Computed values

crystal & space group & case & method & remark & result & expt. \\
\hline
Sr5P4 & Cmce & for T = 600 K & r2SCAN+rVV10 & - & a-axis lattice thermal conductivity 1.2 W m⁻¹ K⁻¹; lattice thermal conductivity along the b axis 1.1 W m⁻¹ K⁻¹; lattice part of the thermal conductivity along c 1.3 W m⁻¹ K⁻¹ & - \\
ordered Hf0.5Zr0.5Co & Fm-3m & - & r2SCAN & - & elastic stiffness C11 249 GPa; elastic stiffness C12 88.6 GPa; elastic stiffness C44 73.0 GPa & - \\
1T-HfS2 & P-3m1 & Mo on Hf's site & HSE06 & - & (+1/0) CTL above the VBM 0.31 eV; (+1/0) CTL below the CBM 1.57 eV & - \\
Li4AmSb2 & R-3m & - & r2SCAN & - & mean Li Bader volume 4.1 Å^3; mean Am Bader volume 26.4 Å^3; mean Sb Bader volume 56.5 Å^3 & - \\
AsPO4 & R3 & gap: G0W0 & the Bethe-Salpeter equation (on r2SCAN's bands) & - & lowest singlet exciton binding energy from the Bethe–Salpeter equation 1.087 eV; energy of the first bright exciton relative to the lowest singlet exciton 0.000 meV; splitting between the lowest singlet and the first non-dark singlet 0.000 meV; first bright exciton's total oscillator strength 7.61 per nm³; polarization-maximized oscillator strength of the lowest bright excitonic transition 11.4 per nm³; energy of the lowest singlet exciton relative to the lowest triplet 875.3 meV & - \\
SrCa(CO3)2 & Pmc21 & - & r2SCAN & - & mean atomic volume 12 Å³/atom & volume 12.24 Å³/atom (diffraction) \\
C14H15ClN2O2S & P-1 & - & HSE06 & - & computed energy band gap 3.8 eV & - \\
AgCdGaTe3 & Cm & - & HSE06+SOC & - & σ/τ (undoped, best-conducting axis, 300 K) 7.9e-06 ×10¹⁸ per Ω m s; σ/τ (undoped, best-conducting axis, 600 K) 0.0098 ×10¹⁸ per Ω m s; σ/τ (undoped, best-conducting axis, 900 K) 0.15 ×10¹⁸ per Ω m s; undoped electrical conductivity normalised by relaxation time τ (second principal axis, 300 K) 4.2e-06 ×10¹⁸ per Ω m s; undoped electrical conductivity normalised by relaxation time τ (second principal axis, 600 K) 0.0052 ×10¹⁸ per Ω m s; undoped electrical conductivity normalised by relaxation time τ (second principal axis, 900 K) 0.070 ×10¹⁸ per Ω m s & - \\
Nb2VO5 & Cmc21 & - & r2SCAN+U & - & formation enthalpy -2.7 eV atom⁻¹ & - \\
KNa2CaFe2(PO4)3 & C2/c & - & r2SCAN+U & without LO-TO splitting & highest Γ-point phonon frequency 1140 cm^-1 & - \\
non-crystalline Sn$_{0.4}$Zn$_{0.36}$In$_{0.24}$O$_{1.52}$ & - & - & r2SCAN+rVV10 & a learned potential made the glass; this method failed its lab check; its conductivities tend to be low & Allen–Feldman thermal conductivity κ_AF at T = 100 K 0.449 W m⁻¹ K⁻¹; Allen–Feldman thermal conductivity κ_AF at T = 150 K 0.591 W m⁻¹ K⁻¹; Allen–Feldman thermal conductivity κ_AF at T = 200 K 0.688 W m⁻¹ K⁻¹; Allen–Feldman thermal conductivity κ_AF at T = 250 K 0.755 W m⁻¹ K⁻¹; Allen–Feldman thermal conductivity κ_AF at T = 400 K 0.858 W m⁻¹ K⁻¹; Allen–Feldman thermal conductivity κ_AF at T = 500 K 0.889 W m⁻¹ K⁻¹ & - \\
Li4MgCo3O8 & C2/m & - & r2SCAN+U & - & mean atomic volume 8 Å³/atom & - \\
LiY3Te4 & I4/mmm & (100)-oriented surface & PBEsol & - & γ_surf 0.4 J/m^2 & - \\
CoNi2Cu5 & Pm & neutral vacant copper site (VCu) (next to 10 Cu and 2 Ni), 32-atom simulation cell & r2SCAN & - & density of states within about 0.4 eV of the Fermi energy 0.668 states/eV per atom; degree of spin polarisation around E_F -51.77 %; net μ_spin per cell 11.78 μB; maximum local spin moment 2.019 μB & - \\
Ni5AlAs2 & Immm & - & r2SCAN & - & nearest-neighbour bond length d(Ni–As) 2.31 Å; nearest-neighbour bond length d(Ni–Al) 2.50 Å & - \\
Si38.4O31.4N30.2 glass & - & - & r2SCAN+rVV10 & a learned potential made the glass & harmonic vibrational heat capacity per unit mass at 100 K 0.197 J/g·K; harmonic vibrational heat capacity per unit mass at 150 K 0.348 J/g·K; harmonic vibrational heat capacity per unit mass at 200 K 0.485 J/g·K; harmonic vibrational heat capacity per unit mass at 250 K 0.604 J/g·K; harmonic vibrational heat capacity per unit mass at 300 K 0.705 J/g·K; harmonic vibrational heat capacity per unit mass at 400 K 0.859 J/g·K & - \\
silver bromide (110) (Fm-3m)/calcium stannate (10-14) (R-3) stack, coincidence cell 3 & - & - & r2SCAN+rVV10 with HSE06 band edges & - & valence band discontinuity ΔE_v (positive if higher in AgBr) 1.77 eV; conduction band discontinuity ΔE_c (positive if higher in AgBr) -1.08 eV & - \\
HfZrS2Te2 & P-3m1 & - & r2SCAN+rVV10 & without LO-TO splitting & highest Γ-point phonon frequency 315 cm^-1 & - \\
Cs5UO6 & C2/m & - & HSE06 & - & computed direct gap E_g^dir 0.86 eV & - \\
Hf3GeN2 & P63/mmc & - & r2SCAN+rVV10 & - & density of states within about 0.4 eV of the Fermi energy 0.294 states/eV per atom & - \\
Mg4Rh2PtAu & R-3m & - & PET-OMAD-S (machine-learned potential) & - & frequency of the lowest Γ-point optical mode (negative values denote imaginary frequencies) 76.44 cm^-1 & - \\
sodium tantalate/barium titanate heterojunction, coherently strained to (001)-oriented SrTiO3 & - & - & a dielectric-dependent hybrid+SOC & this method failed a lab check: barrier for electrons & conduction band discontinuity ΔE_c (positive if higher in BaTiO3) -0.609 eV & - \\
K3Ag3Sb2 & R-3m & - & HSE06 & doubtful: it includes the strain energy of another functional's geometry & formation enthalpy -0.4 eV atom⁻¹ & - \\
Ni5ZnB2 & Immm & - & r2SCAN & - & ρλ figure of merit along the worst transport axis 22.8 ×10⁻¹⁶ Ω m² & - \\
C2H8Li2N8O8 & C2/c & - & r2SCAN+rVV10 & - & energy above hull (E_hull) 416 meV per atom; E_coh per atom 4.10 eV atom⁻¹; D_calc 1.94 g/cc & - \\
2H-WTe2 & - & - & r2SCAN+rVV10 & - & largest phonon frequency in the Brillouin zone 247 cm^-1; arithmetic mean of the phonon frequencies 145 cm^-1; Debye temperature from the mean phonon frequency 279 K; maximum phonon gap 14 cm^-1; zero-point energy (ZPE) 27.0 meV per atom; c_v at 298 K 0.163 J/g·K & WTe2 (Pmn21): Debye temperature 134 K (from the heat capacity) \\
SrGeOS & Pbcm & - & r2SCAN & - & rms vibrational amplitude of O in the a direction at 298 K 0.131 Å; r.m.s. amplitude of vibration of oxygen parallel to the b axis at 298 K 0.102 Å; O c-axis RMS displacement at 298 K 0.086 Å; rms vibrational amplitude of S in the a direction at 298 K 0.123 Å; r.m.s. amplitude of vibration of sulfur parallel to the b axis at 298 K 0.104 Å; S c-axis RMS displacement at 298 K 0.088 Å & - \\
Sc4TiN4 & I4/m & - & MS2 & - & density of states within about 0.2 eV of the Fermi energy 0.405 states/eV per atom & - \\
NH4ZnBP2O8 & P-1 & - & r2SCAN & - & electron m* at 17° relative to [1−1−1] 0.55 m0; electron m* at 20° relative to [1−11] 0.58 m0; electron m* at 17° relative to [11−1] 0.63 m0 & - \\
C14H18ClNO2 & P-1 & - & r2SCAN+rVV10 & - & hole eff. mass (a direction) 2.1 m0 & - \\
ScCu & Pnma & - & r2SCAN & - & elastic stiffness C44 36.6 GPa; elastic stiffness C55 20.0 GPa; elastic stiffness C66 48.4 GPa & - \\
BiSc4Te3 & Cmmm & - & r2SCAN+rVV10 & - & plasma energy ħω_p 4.08 eV; root-mean-square Fermi velocity 5.03 ×10⁵ m/s; ρ_0 × λ 15.8 ×10⁻¹⁶ Ω m²; lowest Drude plasma frequency 4.07 eV; largest principal plasma frequency 4.11 eV; product of bulk resistivity and mean free path (ρ_0λ) along the optimal axis 15.7 ×10⁻¹⁶ Ω m² & - \\